Task: estimate the r²SCAN result for NaAu3ZrTe4 (space group P-43m).
Answer: volume per atom 31 Å³/atom

Task: estimate the LDA result for ScZnAg2 (space group P4mm).
Answer: volume per atom 17 Å³/atom

Q: What does r²SCAN give for PbDyCuSe3 (space group Pnma)?
A: The volume per atom is 24 Å³/atom.

Q: What does r²SCAN give for TiMo3Sn2 (space group P42/mmc)?
A: The volume per atom is 17 Å³/atom.

Task: estimate the r2SCAN+rVV10 result for Cs2US3 (space group C2/m).
Answer: volume per atom 32 Å³/atom

Q: What does r2SCAN+rVV10 give for Rb2LaThO3N (space group Pbcm)?
A: The volume per atom is 20 Å³/atom.

Q: What does r2SCAN+U give for LiTl4Ni4O12 (space group P1)?
A: The volume per atom is 11 Å³/atom.

Task: estimate the r2SCAN+rVV10 result for PbPa2Se6 (space group P-31m).
Answer: volume per atom 31 Å³/atom

Task: estimate the r2SCAN+rVV10 result for ZnSiP (space group Cm).
Answer: volume per atom 19 Å³/atom

Q: What does r²SCAN give for Ru7IrO16 (space group Immm)?
A: The volume per atom is 10 Å³/atom.

Q: What does PET-OMat-S (machine-learned potential) give for Eu2Ag6AlGa3 (space group P-6m2)?
A: The volume per atom is 21 Å³/atom.

Task: estimate the GGA-PBEsol result for SnAlSe (space group P4/nmm).
Answer: volume per atom 23 Å³/atom

Q: What does r²SCAN give for TaNiPt4 (space group Cmmm)?
A: The volume per atom is 15 Å³/atom.

Task: estimate the rVV10 result for VTeS (space group P2/m) (AFM stacking of FM (001) layers).
Answer: volume per atom 22 Å³/atom

Q: What does r2SCAN+rVV10 give for Cs2Li2BaI6 (space group C2/m)?
A: The volume per atom is 48 Å³/atom.

Q: What does PET-OMat-S+D3(BJ) (machine-learned potential) give for Cu2ZnGeS3Te (space group P1)?
A: The volume per atom is 20 Å³/atom.

Task: estimate the r²SCAN result for HfTi8PbSi2C6 (space group R3m).
Answer: volume per atom 13 Å³/atom

Q: What does rVV10 give for Ge4AsP3Se4 (space group P1)?
A: The volume per atom is 25 Å³/atom.

Task: estimate the r2SCAN+rVV10 result for Rb2Ce2ScS6 (space group C2/m).
Answer: volume per atom 29 Å³/atom

Experiment gives TaRh3 (Pm-3m) a volume of 14.38 Å³/atom (diffraction).
Task: estimate the r²SCAN result for TaRh3 (space group P63/mmc).
Answer: volume per atom 14 Å³/atom

In experiments on Ta2Te3 (C2/m), the volume is 25.83 Å³/atom (diffraction).
Task: estimate the rev-vdW-DF2 result for Ta2Te3 (space group C2/m).
Answer: volume per atom 26 Å³/atom

Task: estimate the r2SCAN+rVV10 result for Sr2CaSe3 (space group P-3m1).
Answer: volume per atom 29 Å³/atom

Q: What does r2SCAN+U give for CoMnGaO4 (space group P4122)?
A: The volume per atom is 10 Å³/atom.

Task: estimate the PET-OMat-S (machine-learned potential) result for CaCuTiH6 (space group F-43m).
Answer: volume per atom 11 Å³/atom

Q: What does r2SCAN+rVV10 give for RbHgCl2F (space group P21/m)?
A: The volume per atom is 25 Å³/atom.

Task: estimate the r2SCAN+D3(BJ)-ATM result for TaAl (space group P-6m2).
Answer: volume per atom 17 Å³/atom

Q: What does r²SCAN give for RaCdAs2O7 (space group P-1)?
A: The volume per atom is 15 Å³/atom.

In experiments on CaTcO3 (Pnma), the volume is 11.56 Å³/atom (293 K, diffraction).
Q: What does r²SCAN give for perovskite CaTcO3?
A: The volume per atom is 12 Å³/atom.

Task: estimate the PET-OMATPES (a learned potential that was trained on r2SCAN), at its own relaxed structure and not DFT's result for GdC2 (space group I4/mmm).
Answer: volume per atom 14 Å³/atom

Task: estimate the HSE result for Mg2Sn3S3Se2 (space group R-3m).
Answer: volume per atom 23 Å³/atom

Q: What does SCAN give for Ga2Al2PAs3 (space group P3m1) (under uniaxial strain of +2% in the [0001] direction)?
A: The volume per atom is 23 Å³/atom.

Task: estimate the r2SCAN+rVV10 result for MnNbTe5 (space group P21/m).
Answer: volume per atom 28 Å³/atom